* tantalum cobalt nickel silicide Ta₄CoNi₃Si₄ (Pmm2): DFT-HSE06 volume 14.9 Å³/atom
* intermetallic LaMg₆Ag (R3̄m): DFT-r2SCAN volume 24.2 Å³/atom
* intermetallic Cr₄Al₃ (I4/mmm), ε_biax = -1.6% in the (001) plane: DFT-r2SCAN (remark: doubtful) volume 13.2 Å³/atom
* cobalt antimonide CoSb₃ (Pnnm): DFT-r2SCAN volume 23.0 Å³/atom [measured: CoSb3 (Im-3): volume 23.69 Å³/atom (diffraction)]
* Ga₆InAs₆Sb (R3m): SOGGA volume 24.0 Å³/atom
* Ta2Pt2AlIn (P-4m2): DFT-r2SCAN volume 19.2 Å³/atom
* Al₃GaN₃As (Cm), under an applied pressure of 2 GPa: DFT (LDA) volume 12.8 Å³/atom
* intermetallic TiRu₄Ga₃ (I4/mmm): DFT-r2SCAN volume 13.7 Å³/atom
* LaLuPBi (R3m): DFT-PBEsol volume 27.3 Å³/atom
* strontium copper phosphide SrCuP (P6̄m2): PET-OMat-S (machine-learned potential) volume 21.0 Å³/atom
* CeNi9Si4 (I4/mcm): DFT-r2SCAN volume 12.2 Å³/atom [measured: volume 12.59 Å³/atom (diffraction)]
* Ti2ZnGe3 (Amm2), -2% biaxial strain in the (100) plane: PET-OMAD-S (machine-learned potential) volume 14.9 Å³/atom
* TlSbF₆ (R3̄m): r2SCAN+rVV10 volume 16.0 Å³/atom
* HfRh2Cu (P4/mmm): DFT-PBEsol volume 14.3 Å³/atom
* intermetallic CaLa₁₂Y₃ (P4/mmm): DFT-r2SCAN volume 38.3 Å³/atom
* Cs₂N₂O₅ (Ima2): DFT-r2SCAN volume 19.2 Å³/atom
* Ta2NbMo5 (I4/mmm): MS-PBEl volume 16.3 Å³/atom
* intermetallic Co₃Pt₂Fe₃ (R3̄m): EAM (force field) volume 11.6 Å³/atom
* thallium yttrium fluoride TlY₂F₇ (Cmmm): DFT-r2SCAN volume 17.2 Å³/atom
* yttrium scandium magnesium oxide YSc₂MgO (P4/mmm): DFT-r2SCAN volume 19.5 Å³/atom
* strontium calcium lead bromide SrCaPb₂Br₈ (P2/m): r2SCAN+rVV10 volume 35.3 Å³/atom
* intermetallic Ti₅In₄Al (P4/mmm): DFT-r2SCAN volume 18.5 Å³/atom
* Al4CN2O (I-42m), at 3 GPa: DFT-PBEsol volume 10.7 Å³/atom
* tin silicide SnSi₄ (I4̄m2): DFT (LDA) volume 22.3 Å³/atom